Calculated properties

tetragonal Ba$_{2}$CaMg$_{3}$Sn$_{4}$ (space group P$\bar{4}$m2) was studied in r²SCAN, where its Ba-5d N(E$_{F}$) per eV per Ba atom equals 0.24, its Ca-3d N(E$_{F}$) per eV per Ca atom equals 0.39, its Sn-5s N(E$_{F}$) per eV per Sn atom equals 0.023 and its Sn-5p N(E$_{F}$) per eV per Sn atom equals 0.56. rhombohedral K$_{3}$NaU$_{3}$S$_{8}$ (space group R$\bar{3}$m) was studied in r2SCAN+rVV10, where its absolute value of the nuclear quadrupole coupling constant of sodium equals 1.08 MHz and its frequency of the uppermost Na NQR line equals 0.542 MHz. Within SevenNet-l3i5 (machine-learned potential), tetragonal Sc$_{2}$InAlC (space group P4/mmm) is found to have a stiffness matrix element C44 of 52.74 GPa and a ν$_{H}$ of 0.288. Within r2SCAN+D3(BJ), 1T-vanadium diselenide (space group P$\bar{3}$m1) (+3% [1$\bar{1}$00]/[11$\bar{2}$0] shear strain) is found to have a lowest ω$_{opt}$(Γ) (< 0 if imaginary) of 140.2 cm^-1. ScNbO4 (space group Cmc21) was studied in HSEsol, where its theoretical energy band gap equals 4.56 eV. Experiment gives ScNbO4 (P2/c) an optical gap of 4.8 eV (from a fit with excitons, not a Tauc plot, at room temperature, by diffuse reflectance, on a powder). tetragonal SrPdGeN (space group P4/nmm) was studied in r²SCAN, where its free-carrier plasma energy without interband screening equals 3.38 eV, its minimum unscreened plasma energy over polarizations equals 2.52 eV, its lowest bulk plasmon energy equals 10.54 eV, its solar absorptance of an opaque sample equals 62 %, its T$_{vis}$ of a 10 nm film equals 51 % and its spectral width of the hyperbolic regime equals 0.00 eV. orthorhombic Y$_{3}$CrC$_{3}$ (space group Cmcm) was studied in r²SCAN, where its theoretical energy band gap equals 0.00 eV. Within HSE06@PBE, wurtzite aluminum phosphide (11$\bar{2}$0) (film thickness 15.4 Å) is found to have an E$_{vac}$ − E$_{CBM}$ of 3.48 eV. H₃NiO₇STb (space group No. 19) was studied in HSE, where its high-frequency relative permittivity equals 2.80, its real part of the refractive index equals 1.67, its optical birefringence equals 0.031, its normal-incidence reflectivity from ε$_{∞}$ equals 0.063 and its electronic polarisability equals 12.0 Å³ per formula unit. Within HSE, cubic SrGe$_{2}$Br$_{6}$ (space group Pa$\bar{3}$) is found to have a magnetic moment of 0.00 μB/atom. Within r2SCAN+rVV10, Na2SmAcTe4 (space group P2/m) (remark: 4f levels left out) is found to have a convex hull distance ΔE$_{hull}$ of 11 meV/atom, a theoretical density of 5.66 g/cm3 and a formation enthalpy with spin-orbit coupling of -1.586 eV per atom. PtMgAsO₆ (space group P-31c) was studied in r²SCAN, where its E$_{form}$ equals -1.40 eV per atom. Within r2SCAN+rVV10, monoclinic K$_{3}$NaPa$_{2}$Te$_{6}$ (space group C2/m) is found to have a m$_{e}$* (6° from a*) of 14 m_e, an electron mass 6° off the c-axis of 18 m_e and an electron effective mass along b of 22 m_e. Within the bands' velocities (r2SCAN, with PBEsol's spin-orbit correction), cubic Li$_{2}$AuSn (space group F$\bar{4}$3m) (spin-orbit: if heavy) is found to have a bare plasma frequency from the r2SCAN functional, after any correction for spin-orbit effects of 6.53 eV. tetragonal Nb$_{7}$Ru (space group I4/mmm) was studied in r²SCAN, where its E$_{form}$ equals -0.14 eV per atom. crystalline HfZrN2 on amorphous Al2O3 with 7 O/nm² between them was studied in r²SCAN (remark: a learned potential made the glass), where its workfunction of the detached gate metal equals 4.595 eV.